Computed values

formula & space group & expt. & method & enthalpy of formation [eV/atom] \\
\hline
RhGa3 & P42/mnm & formation enthalpy = -179.6 kJ/mol (powder, high-temperature direct synthesis calorimetry) & r2SCAN+D3 & -0.4 \\
Cr4AlAgSe8 & F-43m & - & r2SCAN meta-GGA & -0.8 \\
Co2SrSbF8 & P-1 & - & r2SCAN+U & -2.5 \\
Ga6Fe6Tb & Immm & - & r2SCAN meta-GGA & -0.3 \\
GeSbBr8 & P-1 & - & r2SCAN+rVV10 & -0.6 \\
BiNi2Fe & P-1 & - & r2SCAN+rVV10 & 0.0 \\
Ni3Nb2P4 & P2/m & - & r2SCAN+rVV10 & -0.7 \\
Zn2Ba2As3 & C2/m & - & r2SCAN+rVV10 & -1.0 \\
γ-AlTi & - & formation enthalpy = -72.7 kJ/mol & DFT-LDA & -0.4 \\
Mn2ZnO4 & Fddd & Mn2ZnO4 (hetaerolite, I41/amd): formation enthalpy = -1337 kJ/mol, or -1.9796 eV/atom (298.15 K) & r2SCAN+U & -2.0 \\
NiRh2HgC & P4/mmm & - & DFT-LDA & -0.1 \\
La4Fe3In16 & P4/mmm & - & r2SCAN meta-GGA & -0.4 \\
AgBa2NaBr6 & R3 & - & r2SCAN meta-GGA & -2.0 \\
Tl2VCl5 & P4/mmm & - & r2SCAN+U+rVV10 & -1.3 \\
MgCdHg2Te4 & Pmm2 & - & SCAN+rVV10 & -0.4 \\
ZrTh2B6C3 & P6/mmm & - & r2SCAN meta-GGA & -0.7 \\
Y2C3N6 & C2/m & - & DFT (PBEsol) & -0.9 \\
CuYPH & P4/nmm & - & r2SCAN meta-GGA & -0.9 \\
Ti2CO & P4/mmm & - & r2SCAN+rVV10 & -1.9 \\
CoLi4F6 & Cmcm & - & r2SCAN+U & -2.9 \\
Al3Pt4Ti & I4/mmm & - & MACE-MPA-0 (machine-learned potential) & -0.9 \\
CuK2F8 & C2/m & - & r2SCAN meta-GGA & -1.8 \\
ZnAuCuNb & P4mm & - & r2SCAN meta-GGA & -0.1 \\
Ga8Al7BiAs8P8 & P1 & - & HSEsol & -0.4 \\